Calculated properties

PBE run on PtSn2Zn (P-3m1) finished: lowest optical phonon at the zone centre (negative if imaginary) = 73.31 cm⁻¹
PBEsol run on lithium barium fluoride (Pm-3m), under uniaxial strain of +2% in the [001] direction finished: lowest optical phonon at the zone centre (negative if imaginary) = 114.5 cm⁻¹, mean lattice thermal conductivity at 300 K = 2.419 W/(m K), lattice thermal conductivity across the c axis at 300 K = 2.466 W/(m K), lattice thermal conductivity along the c axis at 300 K = 2.325 W/(m K), mean lattice thermal conductivity at 300 K with a single isotope of each element = 2.429 W/(m K)
MACE-MPA-0 (machine-learned potential) run on AlCoRhTi (P4mm) finished: lowest optical phonon at the zone centre (negative if imaginary) = 145.3 cm⁻¹
PBEsol run on delta′-NbN (P63/mmc), -1% biaxial strain in the (0001) plane finished: lowest optical phonon at the zone centre (negative if imaginary) = 186.9 cm⁻¹, resistivity from phonons at 300 K (in the basal plane) = 15.79 μΩ cm, resistivity from phonons at 300 K (along c) = 12.94 μΩ cm, electron-phonon coupling constant λ = 0.176, electrons' mean free path at 300 K = 16.32 nm; vs experiment: unstrained NbN (phase not stated): resistivity = 60 μΩ cm (293 K), resistivity = 78 μΩ cm, electron–phonon coupling constant = 0.95 (femtosecond pump-probe reflectivity)
PBEsol run on CdS3Zn2 (I-4m2) finished: lowest optical phonon at the zone centre (negative if imaginary) = 60.01 cm⁻¹, mean lattice thermal conductivity at 300 K = 13.14 W/(m K), lattice thermal conductivity across the c axis at 300 K = 14.51 W/(m K), mean lattice thermal conductivity at 300 K with a single isotope of each element = 14.03 W/(m K)
PET-OMAD-S (machine-learned potential) run on MoSSe, sheet, +2% biaxial strain in its plane finished: lowest optical phonon at the zone centre (negative if imaginary) = 128.2 cm⁻¹
r²SCAN run on AlCuHf2 (P4/mmm) finished: lowest optical phonon at the zone centre (negative if imaginary) = 86.50 cm⁻¹
r²SCAN run on TiCuAl2 (P4/mmm) finished: lowest optical phonon at the zone centre (negative if imaginary) = 161.5 cm⁻¹, resistivity from phonons at 300 K (in the basal plane) = 14.23 μΩ cm, resistivity from phonons at 300 K (along c) = 24.09 μΩ cm, electron-phonon coupling constant λ = 0.337, electrons' mean free path at 300 K = 7.762 nm
PBEsol run on NaLiTa2O6 (Cmmm) finished: lowest optical phonon at the zone centre (negative if imaginary) = -196.2 cm⁻¹
PBEsol run on ordered Sc0.25Ga0.25Al0.5N (P4mm) finished: lowest optical phonon at the zone centre (negative if imaginary) = 149.1 cm⁻¹
LDA run on AgAuS (Cmcm) (remark: doubtful: it relaxed to a cell whose proportions differ from the given one's by over 8%) finished: lowest optical phonon at the zone centre (negative if imaginary) = 29.86 cm⁻¹
PBEsol run on GaHgO2 (P6_3/mmc) (remark: doubtful) finished: lowest optical phonon at the zone centre (negative if imaginary) = -134.9 cm⁻¹
PBEsol run on C2PdRb2 (P-3m1) finished: lowest optical phonon at the zone centre (negative if imaginary) = 37.22 cm⁻¹, mean electronic relative permittivity = 5.422, mean lattice thermal conductivity at 300 K = 6.252 W/(m K), lattice thermal conductivity across the c axis at 300 K = 1.666 W/(m K), lattice thermal conductivity along the c axis at 300 K = 15.42 W/(m K), mean lattice thermal conductivity at 300 K with a single isotope of each element = 6.376 W/(m K)
PBEsol run on antifluorite K2Se (Fm-3m) finished: lowest optical phonon at the zone centre (negative if imaginary) = 121.2 cm⁻¹
LDA run on niobium monoxide (Pm-3m) finished: lowest optical phonon at the zone centre (negative if imaginary) = 170.1 cm⁻¹
RPBE run on ordered Si0.5Ge0.5 (I-4m2) finished: lowest optical phonon at the zone centre (negative if imaginary) = 84.77 cm⁻¹
LDA run on L12 ZrAl3 (Pm-3m) finished: lowest optical phonon at the zone centre (negative if imaginary) = 216.0 cm⁻¹
PBEsol run on MoNTi (I-4m2) finished: lowest optical phonon at the zone centre (negative if imaginary) = 177.8 cm⁻¹
MACE-MPA-0 (machine-learned potential) run on B2 YZn (Pm-3m), under uniaxial strain of +1.5% in the [001] direction finished: lowest optical phonon at the zone centre (negative if imaginary) = 127.8 cm⁻¹
PBEsol run on marcasite iron(II) disulfide (Pnnm), under uniaxial strain of +1.5% in the [001] direction finished: lowest optical phonon at the zone centre (negative if imaginary) = 207.9 cm⁻¹, mean lattice thermal conductivity at 300 K = 62.68 W/(m K), mean lattice thermal conductivity at 300 K with a single isotope of each element = 68.00 W/(m K); vs experiment: unstrained FeS2 (Pa-3): thermal conductivity = 40 W/(m K) (polycrystal, 300 K)
PBEsol run on zinc aluminate spinel, under uniaxial strain of +1.6% in the [001] direction finished: lowest optical phonon at the zone centre (negative if imaginary) = 185.0 cm⁻¹, mean lattice thermal conductivity at 300 K = 26.70 W/(m K), lattice thermal conductivity across the c axis at 300 K = 26.93 W/(m K), lattice thermal conductivity along the c axis at 300 K = 26.22 W/(m K), mean lattice thermal conductivity at 300 K with a single isotope of each element = 27.40 W/(m K); vs experiment: unstrained ZnAl2O4 (Fd-3m): thermal conductivity = 27.3 W/(m K) (ceramic, 97.0% dense, xenon flash)
PET-OMAD-S (machine-learned potential) run on CuGaS2 (P3m1) finished: lowest optical phonon at the zone centre (negative if imaginary) = 50.29 cm⁻¹
MACE-MPA-0 (machine-learned potential) run on In3PAs2 (Pmm2), -2% biaxial strain in the (001) plane finished: lowest optical phonon at the zone centre (negative if imaginary) = 35.88 cm⁻¹
PBE run on ordered Hg0.5Zn0.5S (P3m1) finished: lowest optical phonon at the zone centre (negative if imaginary) = 38.41 cm⁻¹
LDA run on Al2NP (P-4m2) finished: lowest optical phonon at the zone centre (negative if imaginary) = 214.0 cm⁻¹
PBEsol run on cubic boron arsenide (F-43m), under uniaxial strain of -2.25% in the [110] direction finished: lowest optical phonon at the zone centre (negative if imaginary) = 692.9 cm⁻¹, mean lattice thermal conductivity at 300 K = 1174 W/(m K), mean lattice thermal conductivity at 300 K with a single isotope of each element = 1338 W/(m K); vs experiment: unstrained BAs (zincblende, F-43m): thermal conductivity = 1260 W/(m K) (single crystal, 298 K, isotopically pure 10B, highest of many spots, time-domain thermoreflectance)
PET-OMat-S (machine-learned potential) run on C3Si2Ti (I-4m2) finished: lowest optical phonon at the zone centre (negative if imaginary) = 198.0 cm⁻¹
PBEsol run on magnesium aluminum hydride, atomically thin sheet finished: lowest optical phonon at the zone centre (negative if imaginary) = -235.2 cm⁻¹
SevenNet-0 (machine-learned potential) run on Al4P2AsSb (Pmm2), +3% uniaxial strain along [001] finished: lowest optical phonon at the zone centre (negative if imaginary) = 72.69 cm⁻¹
PET-OMat-S (machine-learned potential) run on TaNbC2 (P-6m2) finished: lowest optical phonon at the zone centre (negative if imaginary) = 183.5 cm⁻¹
PBEsol run on BaCd2P2 (P-3m1) finished: lowest optical phonon at the zone centre (negative if imaginary) = 68.20 cm⁻¹, mean lattice thermal conductivity at 300 K = 5.134 W/(m K), lattice thermal conductivity across the c axis at 300 K = 5.667 W/(m K), lattice thermal conductivity along the c axis at 300 K = 4.067 W/(m K), mean lattice thermal conductivity at 300 K with a single isotope of each element = 5.336 W/(m K)
PBEsol run on Al2CuRu (P4/mmm) finished: lowest optical phonon at the zone centre (negative if imaginary) = 144.7 cm⁻¹, resistivity from phonons at 300 K (in the basal plane) = 8.632 μΩ cm, resistivity from phonons at 300 K (along c) = 11.22 μΩ cm, electrons' mean free path at 300 K = 15.48 nm